Simulation summary

## trigonal barium hafnium zirconium oxide (Ba₃Hf₂ZrO₉) (space group P3̄m1)
r2SCAN results
calculated minimum direct band gap: 4.169 eV

## tetragonal yttrium aluminum silicide (YAlSi) (space group I4₁md), (110)-oriented surface, 4.3 Å thick film
LDA results
remark: doubtful: the gap is so narrow that the bands may be crossed or inverted
calculated minimum direct band gap: 0.037 eV

## Fr2LiScBr2Cl4 (space group I4/mmm)
HSE06 results
calculated minimum direct band gap: 4.876 eV

## orthorhombic SrTaNO₂ (space group Pmc2₁), -2% uniaxial deformation along [010]
WC results
calculated minimum direct band gap: 1.232 eV
experiment: unstrained SrTaNO2 (perovskite, I4/mcm): band gap 2.2 eV

## rhombohedral ordered Mg₀.₂₅Hg₀.₇₅S₀.₅Se₀.₅ (space group R3m), at the lattice parameters of MgCd₃S₂Se₂
HSE06 results
calculated minimum direct band gap: 0.466 eV

## rhombohedral potassium sodium arsenide (KNa₂As) (space group R3m), at the lattice parameters of KNa₂P
HSE06 results
calculated minimum direct band gap: 0.496 eV

## PtSn3S7Se (space group R3m)
HSE06 results
calculated minimum direct band gap: 1.649 eV

## tetragonal tricalcium aluminate (space group I4/mmm)
HISS results
calculated minimum direct band gap: 5.213 eV
reciprocal of the direction-averaged inverse hole effective mass: 0.993 mₑ

## orthorhombic ordered Ga₀.₆Al₀.₄Sb (space group Imm2)
GW (G0W0@r²SCAN) results
calculated minimum direct band gap: 1.474 eV
experiment: Ga0.6Al0.4Sb (alloy, F-43m): band gap 1.16 eV (300 K, cast ingot, p-type 8.6e17 to 2.8e18 cm-3, optical)

## orthorhombic rubidium lithium bismuth antimonide (Rb₄Li₂BiSb) (space group Amm2)
HSE12 results
calculated minimum direct band gap: 1.408 eV

## Sr2PtNiO6 (space group R-3), -1% biaxial strain in the (11-20) plane
HSE06 results
calculated minimum direct band gap: 0.897 eV

## rhombohedral strontium titanate (space group R3̄), (101̄0) in-plane biaxial strain of +3%
r2SCAN results
calculated minimum direct band gap: 4.027 eV
experiment: unstrained SrTiO3 (cubic perovskite, Pm-3m): smallest direct gap 3.77 eV (single crystal, 300 K, spectroscopic ellipsometry)

## trigonal gallium aluminum phosphide (GaAl₂P₃) (space group P3m1)
r2SCAN results
calculated minimum direct band gap: 2.408 eV

## monoclinic Ca₂BiSbO₆ (space group C2/m)
HSE06 results
calculated minimum direct band gap: 4.122 eV

## Cs3Br2I (space group P-3m1)
HSE06 results
calculated minimum direct band gap: 4.861 eV

## stishovite (silica), -1% uniaxial deformation along [100]
r2SCAN results
calculated minimum direct band gap: 6.543 eV
experiment: unstrained SiO2 (P42/mnm): optical gap 8.75 eV (single crystal, 290 K, optical absorption threshold)

## cubic zirconia
HSE06 results
calculated minimum direct band gap: 5.310 eV
experiment: ZrO2 (monoclinic, P21/c): smallest direct gap 5.3 eV (electron energy loss spectroscopy)

## orthorhombic ordered Ba₀.₂₅Sr₀.₇₅O₂ (space group Pmm2), shear strain of +3.38% between the [001] and [100] directions
GW (G0W0@PBEsol) results
calculated minimum direct band gap: 5.269 eV
median of the optical transition energies: 12.24 eV

## tetragonal Zn₃SSe₂ (space group I4̄m2), (100)-oriented surface, 3.9 Å thick film
HSE06 results
calculated minimum direct band gap: 3.482 eV

## cubic K₂YO₆I (space group Fm3̄m), (001) in-plane biaxial strain of +2%
DD-PBE0 results
calculated minimum direct band gap: 5.383 eV

## tetragonal Al₃NAs₂ (space group I4̄m2), (001) in-plane biaxial strain of +3%
HSE06 results
calculated minimum direct band gap: 1.431 eV

## Bi2OS2 (space group P4/nmm), +3% biaxial strain in the (110) plane, other dimensions held
HLE17 results
calculated minimum direct band gap: 1.424 eV
experiment: unstrained Bi2OS2 (tetragonal layered, CeOBiS2 type, P4/nmm): band gap 0.99 eV (powder, diffuse reflectance)

## NbSI2 (space group C2), on the lattice of NbSBr2
rev-vdW-DF2 results
calculated minimum direct band gap: 0.796 eV

## monoclinic Ca₆Se₃O₂ (space group C2/m), (001) in-plane biaxial strain of +0.5%
GW (G0W0@HSE06) results
calculated minimum direct band gap: 1.839 eV

## orthorhombic potassium lithium fluoride (KLi₂F₃) (space group Immm), (010) in-plane biaxial strain of -1.6%
r2SCAN results
calculated minimum direct band gap: 8.355 eV

## MgGeAs2 (space group I-42d), at 3 GPa
PBEsol results
calculated minimum direct band gap: 0.939 eV

## triclinic ordered Si₀.₃₇₅Ge₀.₆₂₅O₂ (space group P1), pressure: 1.5 GPa
vdW-DF2 results
calculated minimum direct band gap: 4.063 eV

## orthorhombic ordered Ga₀.₂₅Al₀.₇₅P₀.₅As₀.₅ (space group Pmm2), pressure: 4.5 GPa
HSE06 results
calculated minimum direct band gap: 2.034 eV

## PbSn2Se2Te (space group P3m1)
HSE06 results
calculated minimum direct band gap: 0.441 eV

## NaPbCl3 (space group Pm)
HISS results
calculated minimum direct band gap: 5.066 eV

## CsNaCdS2 (space group P3m1)
HSE06 results
calculated minimum direct band gap: 2.046 eV

## Ca2NiN2 (space group C2/m), +1% uniaxial strain along [010], other dimensions held
HSE06 results
remark: doubtful
calculated minimum direct band gap: 0.678 eV